First-principles data

S3 Se7 Sn3 Zr2 (#8), atomically thin sheet, 2-layer | r²SCAN+D3(BJ) | cleavage energy: 0.31 J/m2
Mn1 Ni1 Ru1 Sn1 (#216) | r²SCAN | net magnetic moment μ: 1.25 μB per atom [experiment: Mn1 Ni1 Ru1 Sn1 (alloy, L2_1-type with Ni/Ru disorder on 4c/4d, Fm-3m): saturation moment per atom 0.4425 μB (3 K, SQUID magnetisation)]
C22H36MnN6O12 (#2) | r²SCAN+rVV10 | formation energy from the elements: -0.49 eV per atom
CaPt4Si2 (P42/mnm) | r²SCAN | unscreened free-electron (Drude) plasma energy: 4.07 eV | minimum unscreened plasma energy over polarizations: 3.24 eV | lowest plasmon frequency: 15.22 eV | solar absorptance at zero transmittance: 42 % | visible light transmittance of a 10 nm film: 22 % | width of the hyperbolic region: 0.00 eV
Au2 Cu1 In2 Mg1 Y3 (#38) | r²SCAN | absolute value of the nuclear quadrupole coupling constant of copper: 10.5 MHz | frequency of the uppermost Cu NQR line: 5.46 MHz | principal component of the electric field gradient at the indium site: -6.37 ×10²¹ V/m² | quadrupole asymmetry parameter for indium: 0.02 | absolute value of the nuclear quadrupole coupling constant of indium: 119 MHz | frequency of the uppermost In NQR line: 19.8 MHz
Ir2 Si1 Zr1 (#63) | r²SCAN | calculated density: 13.49 g cm⁻³ | energy above the lowest-energy combination of other phases: 35 meV/atom | cohesive energy (E_coh): 7.14 eV per atom | electronic DOS g(EF): 0.56 per eV per atom
K1 Se4 Ta2 (#6) | r²SCAN+rVV10 | bulk modulus B: 41 GPa
Pr1 Sn2 (#65) | r²SCAN | calculated density: 7.31 g cm⁻³ | energy above the lowest-energy combination of other phases: 0 meV/atom | electronic DOS g(EF): 0.40 per eV per atom
LaV(PO4)2 (C2) | r²SCAN+U | shear modulus of elasticity: 50.1 GPa | Young's modulus (Y): 128 GPa | Poisson ratio (ν): 0.28 | calculated density: 4.18 g cm⁻³ | bulk modulus −V(∂P/∂V): 86.0 GPa | AU: 0.61
NH4La(C2O4)(SO4)·H2O (#14) | r²SCAN+rVV10 | valence-band hole effective mass at an angle of 11° to a: 12 m₀ | m*h,b: 20 m₀ | effective hole mass along a direction tilted 11° from the normal to the a–b plane: 39 m₀
Hf1 O6 Sn2 (#162), uniaxial strain ∥ [0001]: -1.2% | N12 | wavenumber of the lowest-lying optical phonon at the Brillouin zone centre (negative if imaginary): 98.51 cm^-1 | orientationally averaged electronic relative permittivity εr,∞: 4.371 | polarization-averaged long-wavelength refractive index: 2.091 | birefringence Δn (ne − no): -0.080
Cd1 Ge2 Sm2 (#127) | r²SCAN (remark: metallic, and in good metals electrons carry most of the heat) | bulk modulus divided by modulus of rigidity: 1.59 | longitudinal sound velocity vL: 4.24 km s⁻¹ | shear wave velocity: 2.48 km s⁻¹ | average acoustic velocity: 2.75 km s⁻¹ | Debye temperature θD: 286 K | lower limit of lattice thermal conductivity: 0.62 W/(m K)
MgRuIn (Cmcm) | r²SCAN | mean Bader atomic volume of magnesium: 6.0 Å³ | mean Bader atomic volume of ruthenium: 24.8 Å³ | mean Bader atomic volume of indium: 21.8 Å³
C11H14O4 (P21) | r²SCAN+rVV10 | C11: 31.1 GPa | C12: 11.5 GPa | C13: 9.0 GPa | C22: 28.2 GPa | C23: 17.1 GPa | C33: 23.0 GPa
Cl8 Na5 V1 (#65) | r²SCAN+U+rVV10 | Nv at 300 K: 3.2e+20 cm^-3 | splitting between the top valence band and the next same-spin band: 0.00 eV | energy offset to the valence-band maximum of the other spin channel: 0.83 eV
Hg1 Sb1 (#61) | r²SCAN+rVV10 | net magnetic moment μ: 0.00 μB per atom
Ba5 F1 O15 Re3 (#185) | r²SCAN | E_above_hull: 0.0 meV/atom | cohesive energy (E_coh): 5.82 eV per atom | calculated density: 6.21 g cm⁻³ | SOC-corrected formation energy: -2.630 eV per atom
Au2 Ga1 Ru1 Sc4 (#166) | HSE06 (remark: without LO-TO splitting) | highest phonon wavenumber at q = 0 (without LO–TO splitting): 246 cm^-1
Co1 F6 Fr1 Ni1 (#74) | r²SCAN+U | m(Ni): -1.71 Bohr magnetons | m(Co): 3.13 Bohr magnetons
niobium(II) sulfide (NbS) (#187), absolute temperature 600 K | r²SCAN (remark: metallic, and in good metals electrons carry most of the heat; by r2SCAN, their part is 40 W/(m K) at 300 K; the lattice part leaves out scattering by electrons, so may be too high) | phononic part of the thermal conductivity for heat flow along the crystallographic a axis: 11 W/(m K) | lattice thermal conductivity along the b axis: 11 W/(m K) | lattice thermal conductivity along the c axis: 16 W/(m K)
wurtz-stannite Cu2CdSiSe4 | LDA (remark: doubtful: the gap is so narrow that the bands may be inverted) | conduction-band effective mass: 0.05 m₀
Cu1 F6 Hg1 Li2 (#14) | r²SCAN | splitting between the top valence band and the next same-spin band: 0.00 eV
monoclinic gallium monotelluride (#12) | r²SCAN+rVV10 | avg. on-site spring constant k of Ga: 131 N/m | avg. on-site spring constant k of Te: 108 N/m
C21H14N2O3 (#4) | r²SCAN+rVV10 | E_above_hull: 241 meV/atom | cohesive energy (E_coh): 5.41 eV per atom | calculated density: 1.46 g cm⁻³